Calculated properties

formula; symmetry; system; functional; remark; result; lab value
K2TaO3F; I4mm, no. 107; -; r2SCAN; -; "F 2p PDOS per atom integrated over occupied states 5.7; occupied F 2p band centre relative to the VBM -3.56 eV"; -
LiAsF6·3H2O; P63mc; -; r2SCAN; -; "powder d_eff 0.32 pm/V; largest nonlinear optical coefficient d with fundamental and second harmonic polarised in the same direction 0.52 pm/V; Miller's delta 0.307 pm/V"; -
Si2ON2; Cmc21; Sb on Si's site; HSE06; -; emission FWHM at 300 K for electron capture in charge state 0 0.82 eV; -
AgAlTeSe; Cc; -; r2SCAN+rVV10; -; "high-frequency edge of the phonon DOS 369 cm⁻¹; zone-center wavenumber νLO of the highest longitudinal mode 369 cm⁻¹; phonon band center 158 cm⁻¹; Debye characteristic temperature from the first moment of the phonon spectrum 302 K; largest gap in the phonon spectrum 109 cm⁻¹; vibrational zero-point energy 29.3 meV per atom"; -
SrAl2SiO3N2; P212121, no. 19; -; r2SCAN; -; "E above hull 3 meV per atom; cohesive energy 6.08 eV atom⁻¹; crystal density 3.63 g/cm^3"; density 3.701 g/cm³ (orthorhombic, calculated from lattice parameters)
YCr6Ge6; Amm2, no. 38; (010) face, YCr2Ge2-terminated, with 2 Ge beneath; r2SCAN; -; work function 3.9 eV; -
AlAsO4; P3121; -; r2SCAN; -; r2SCAN-BTE phonon thermal conductivity at 300 K, maximised over all directions 6.76 W m⁻¹ K⁻¹; -
MnPdSeS3; Cm; +1.6% uniaxial strain along [010], other dimensions held; r2SCAN+rVV10; -; "largest local spin magnetic moment μ_spin 3.233 Bohr magnetons; elastic strain energy 1.936 meV per atom; uniaxial stress (tension positive) 2.152 GPa"; -
Rb3Sb2Br9; P-3m1, no. 164; -; r2SCAN; -; ΔEf -1.3 eV atom⁻¹; -
barium hexafluorosilicate (BaSiF6); R-3m, no. 166; substitutional Cr on the Si site; r2SCAN with HSE06 band edges; -; "no-phonon line energy for electron trapping by the defect in charge state 0 6.23 eV; lattice relaxation energy for electron capture by the 0 charge state 1.38 eV; average phonon energy for electron capture in charge state 0 66 meV; S (Huang–Rhys, lower bound) for e⁻ capture at q = 0 20.9; classical barrier for nonradiative electron capture in the 0 charge state 4.25 eV; Eem (radiative e⁻ capture, initial charge 0) 4.85 eV"; -
AgInW2O8; P2/c; holes; HSE06 + spin-orbit coupling; The holes are so heavy that they may hop rather than move in bands, which the calculation assumes; "S (300 K, doping 1e+18 cm⁻³) 754 μV/K; S (300 K, doping 1e+19 cm⁻³) 555 μV/K; S (300 K, doping 1e+20 cm⁻³) 359 μV/K; S (300 K, doping 1e+21 cm⁻³) 173 μV/K"; -
spinel magnesium scandium selenide; -; -; HSE06; -; "theoretical Eg (direct) 2.03 eV; theoretical band-gap energy (incl. SOC) 1.88 eV; theoretical minimum direct band gap with spin-orbit coupling 1.88 eV"; band gap 2.3 eV (powder, optical absorption), optical gap 2.3 eV (a weak edge, below a stronger one near 2.8 eV, at 295 K, from a Tauc plot of absorption, on a powder)
Nb5Te2; I4/mmm, no. 139; (001) face; r2SCAN+rVV10; -; surface formation energy 0.2 J m-2; -
TaS2; R-3m; Al substituting for Ta, 1 in 8; r2SCAN; -; DOS near EF (about ±0.4 eV) 0.369 states/eV per atom; -
KScTeSe; R3m, no. 160; at T = 300 K; r2SCAN+rVV10; -; "frequency at which the normalised accumulated lattice thermal conductivity reaches 50% 65 cm⁻¹; frequency at which the normalised accumulated lattice thermal conductivity reaches 90% 140 cm⁻¹"; -
Na5AuAs2; R-3m, no. 166; -; r2SCAN + spin-orbit coupling; -; "magnitude of the valence-band spin splitting 0.00 meV; valence-band spin-splitting coefficient α 0.00 eV Å; energy separation of the spin-split conduction bands 0.00 meV; spin-splitting strength α in the conduction band 0.00 eV Å"; -